- Sr2AuSb (space group Fm-3m), negative charge carriers (e⁻): HSE06 with spin–orbit coupling Seebeck coefficient at 900 K (doping 1e+18 per cm³) -103 μV/K, Seebeck coefficient at 900 K (doping 1e+19 per cm³) -472 μV/K, Seebeck coefficient at 900 K (doping 1e+20 per cm³) -322 μV/K, Seebeck coefficient at 900 K (doping 1e+21 per cm³) -152 μV/K
- Ca5Ag2Bi (space group I4/mcm): DFT (r2SCAN) (remark: metallic, and in good metals electrons carry most of the heat) bulk over shear modulus 1.94, longitudinal sound speed 3.59 km/s, transverse sound speed 1.98 km/s, mean sound speed 2.21 km/s, Debye temperature 211 K, minimum lattice thermal conductivity 0.43 W/(m K)
- TlHoSe2 (space group R-3m): r2SCAN with spin–orbit coupling undoped conductivity over relaxation time (a, 900 K) 0.0018 ×10¹⁸ per Ω m s, undoped conductivity over relaxation time (c, 900 K) 0.0036 ×10¹⁸ per Ω m s
- C7H10B2O5 (space group P-1): r2SCAN+rVV10 bulk modulus 16 GPa
- Rb2Cu3AcF12 (space group R-3m): DFT (r2SCAN) quadrupole coupling size (Cu) 73.1 MHz, highest NQR line (Cu) 36.6 MHz, field gradient Vzz (Ac) 26.6 ×10²¹ V/m², field gradient's asymmetry (Ac) 0.00
- CuSF (space group P-1): DFT (r2SCAN) elastic constant (C45) 8.5 GPa, elastic constant (C46) 4.2 GPa, elastic constant (C56) -3.4 GPa
- Cu3Au(111)/ZnF2(100) (rutile type) stack: r2SCAN+rVV10 (remark: this method failed a lab check: a work of adhesion's change between two substrates) work of separation 0.64 J/m², work of adhesion (at most twice the metal's surface energy) 0.64 J/m², contact angle 128 degrees
- Sr6SnO8 (space group Fm-3m), tin vacancy (V_{Sn}), in the growth that favours it most: r2SCAN with HSE06 band edges formation energy with Fermi level in mid gap 4.91 eV
- Sr4AgSn3 (space group Pmm2): DFT (r2SCAN) bulk modulus 33 GPa
- NbNOF6 (space group P-1): r2SCAN+rVV10 density 3.31 g/cm³, cohesive energy 4.67 eV/atom
- LaIrSiH (space group P4/nmm): DFT (r2SCAN) unscreened plasma energy of free electrons 3.42 eV, least unscreened plasma energy over polarisations 3.25 eV, lowest plasmon 15.62 eV, sunlight absorbed by an opaque piece 57 %, daylight through a 10 nm film 28 %, width of hyperbolic range 0.00 eV
- Zn3Ga2Al2 (space group P-1): DFT (r2SCAN) colour CIELAB (L*) 90, colour CIELAB (a*) 1, colour CIELAB (b*) -2, colour CIELAB (C*) 2
- Pt(111)/Nb2C(01−11) (anti-CdI2 type) stack: r2SCAN+rVV10 spacing 2.13 Å
- ZnAlAsSe (space group R3m), oxygen incorporated on the arsenic sublattice (O_{As}), in the growth that favours it most: r2SCAN with HSE06 band edges formation energy with Fermi level at valence band top (charge +1) 1.33 eV, formation energy with Fermi level at valence band top (charge -1) 4.45 eV
- K3O4F (space group I4/mmm): DFT (PBEsol) lowest optical phonon at the zone centre (negative if imaginary) 45.47 cm⁻¹
- Ba3V2Se3S4 (space group P63): r2SCAN+rVV10 and PBEsol+U electronic permittivity 7.35, ionic permittivity 7.01, refractive index 2.71, birefringence 0.183, reflectance below the gap 0.213, electronic polarisability 52.8 Å³ per formula unit
- LaAgSi (space group I41md), +1.2% biaxial strain in the (001) plane: hybrid DFT (HSE06) calculated band gap 0.00 eV
- zinc-blende CdS (space group F-43m), +3% uniaxial strain along [110]: DFT (r2SCAN) mean electron effective mass 0.15 electron masses [experimental value: unstrained CdS (P63mc): electron mass = 0.2 m_e (at Γ)]
- Bi3InSn2Se8 (space group C2/m), indium on the bismuth site (In_{Bi}), site 2a at 0 0 0, in the growth that favours it most: r2SCAN+rVV10 with HSE06 band edges (remark: further charges may be stable) formation energy with Fermi level at valence band top (charge 0) 0.07 eV, formation energy with Fermi level at valence band top (charge -1) 1.14 eV, formation energy with Fermi level at valence band top (charge -2) 2.21 eV
- TiMn2Ga4 (space group I4/mmm): DFT (r2SCAN) reflectance (450 nm) 48 %, reflectance (550 nm) 50 %, reflectance (633 nm) 48 %, reflectance (650 nm) 48 %
- paramontroseite VO2, +5.4% shear strain between [001] and [100]: DFT (PBEsol) lowest optical phonon at the zone centre (negative if imaginary) 60.84 cm⁻¹
- Sc2Co (space group I4/mcm): DFT (r2SCAN) formation energy -0.13 eV per atom [experimental value: formation enthalpy = -80.2 kJ/mol (by direct synthesis calorimetry)]
- Y6AsP2S3 (space group C2/m): DFT (r2SCAN) field gradient Vzz (As) 1.40 ×10²¹ V/m², field gradient's asymmetry (As) 0.25, quadrupole coupling size (As) 10.5 MHz, highest NQR line (As) 5.30 MHz, field gradient Vzz (P) 0.62 ×10²¹ V/m², field gradient's asymmetry (P) 0.07
- MnPaSbO6 (space group P-31c): hybrid DFT (HSE06) calculated least direct gap 4.13 eV, calculated band gap with spin-orbit coupling 3.85 eV